| Formula | Space group | Case | experiment | Functional | Result |
|---|---|---|---|---|---|
| CsTl(HF₂)₂ | No. 97 | - | - | r2SCAN | E_f -2.1 eV/atom |
| YGaF₆ | No. 225 | - | - | HSE06 | calculated direct band gap 8.965 eV |
| KBe₂(BO₃)F₂ | No. 167 | electron carriers | - | HSE06 + spin-orbit coupling | largest ratio of power factor to scattering time at 600 K with a thermopower of at least 100 μV/K in magnitude 9.6 ×10¹⁰ W/(m K² s) |
| BiSbTe₃ | No. 10 | antimony self-interstitial | - | HSE06 | (3+/+) thermodynamic transition level above the valence band edge 0.52 eV; (3+/+) thermodynamic transition level below the conduction band edge 0.12 eV |
| Mg3PN | Pnma | - | - | r2SCAN | a-axis electron effective mass 0.27 m_e; electron m* (∥ c) 0.30 m_e; electron effective mass along the b axis 0.64 m_e |
| Cu₂BeSiTe₄ | No. 121 | silicon antisite on the beryllium site | - | r2SCAN+rVV10 with HSE06 band edges | E_ZPL (electron capture, initial charge +1) 0.52 eV; lattice relaxation energy for electron capture by the +1 charge state 0.44 eV |
| Ni2AuGe4 | R-3m | - | - | r2SCAN | energy below which phonons contribute half of the electrical resistivity at 77 K 10 meV |
| AgNi₂VS₄ | No. 111 | - | - | HSE06 | calculated minimum direct band gap 1.60 eV |
| RaCaMgAs2 | Cmc21 | - | - | r2SCAN+rVV10 | calculated minimum direct band gap 1.14 eV; calculated energy gap including spin-orbit interaction 0.98 eV |
| IrPd₂NiGe₂ | No. 115 | - | - | PBEsol | bulk resistivity at room temperature 21 micro-ohm cm |
| Ta₂NbTe₂Se₄ | No. 156 | - | - | r2SCAN+rVV10 | main component V_zz of the EFG tensor at Nb -7.34 ×10²¹ V/m²; η_Q(Nb) 0.00; magnitude of C_Q(Nb) 56.8 MHz; highest nuclear quadrupole resonance frequency of niobium 9.47 MHz |
| ScZrGe₂ | No. 13 | - | - | r2SCAN | C_abs/V of a small sphere in water (400–700 nm) 13 μm²/μm³; C_abs/V of a small sphere in water (700–1350 nm) 5.0 μm²/μm³ |
| Na₃Sc(BO₃)₂ | No. 14 | - | - | r2SCAN | E_hull 0.0 meV atom⁻¹; crystal binding energy relative to isolated atoms 5.73 eV/atom; ρ 2.91 g cm⁻³ |
| K₂Sm₂IrO₇ | No. 167 | - | - | r2SCAN and HSE06 | optical permittivity ε_opt 4.54; ionic permittivity 9.52; refractive index (RI) 2.13; optical anisotropy Δn 0.146; reflectivity below the band gap 0.131; α_el 22.4 Å³ per formula unit |
| Li₃Ni₃Sn₂ | No. 160 | - | - | r2SCAN | colour parameter L* 75; a* (CIELAB colour) 6; color parameter b* 11; C* value in CIELAB color space 13 |
| CsAlThSe₄ | No. 11 | - | - | r2SCAN+rVV10 | E_hull 23 meV atom⁻¹; crystal binding energy relative to isolated atoms 4.74 eV/atom; ρ 5.42 g cm⁻³; formation energy with SOC -1.641 eV/atom |
| C₂₆H₂₄CoN₁₀O₄S₄ | No. 2 | - | - | r2SCAN+rVV10 | average Bader charge of Co 1.45 e; average Bader charge of C 0.27 e; average Bader charge of O -1.24 e; average Bader charge of N -1.09 e; average Bader charge of H 0.27 e; average Bader charge of S 0.23 e |
| Na₂In₂IrO₆ | No. 12 | - | - | r2SCAN | magnetization M 0.1 μB/atom |
| Hf₄RhGa | No. 97 | - | - | r2SCAN | bare Drude plasma energy 3.16 eV; unscreened plasma energy (minimum over polarisation directions) 1.69 eV; lowest-energy plasmon 16.60 eV; localised surface plasmon Q factor (−ε_1/ε_2) for 633 nm light 0.51; percentage of solar radiation absorbed by an opaque slab 36 %; visible light transmission (VLT) through a 10 nm film 30 % |
| Cd₂ZnTe₂Se | No. 36 | nitrogen dopant on a tellurium site | - | DD-RSH-CAM | (0/-) thermodynamic transition level above the valence band edge 0.06 eV; (0/-) thermodynamic transition level below the conduction band edge 2.14 eV |
| EuAuSb | No. 194 | - | saturation moment per atom = 2.273 μB (single crystal, in a saturating field, in the basal plane, Isothermal magnetization at 2 K) | r2SCAN+rVV10 | magnetization M 2.3 μB/atom |
| CdCN2 | R-3m | - | - | HSE06+BSE | index of refraction n at a wavelength of 589 nm accounting for electron-hole attraction 2.126 |
| BaMoF₆ | No. 148 | - | - | r2SCAN+U | effective mass of holes in the a–b plane 20 m_e; c-axis hole effective mass 12 m_e |
| Zr₂Pd₉Sb | No. 123 | - | - | r2SCAN | imaginary part of the interband dielectric function at 3 eV 16; imaginary part of the interband dielectric function at 5 eV 8.3 |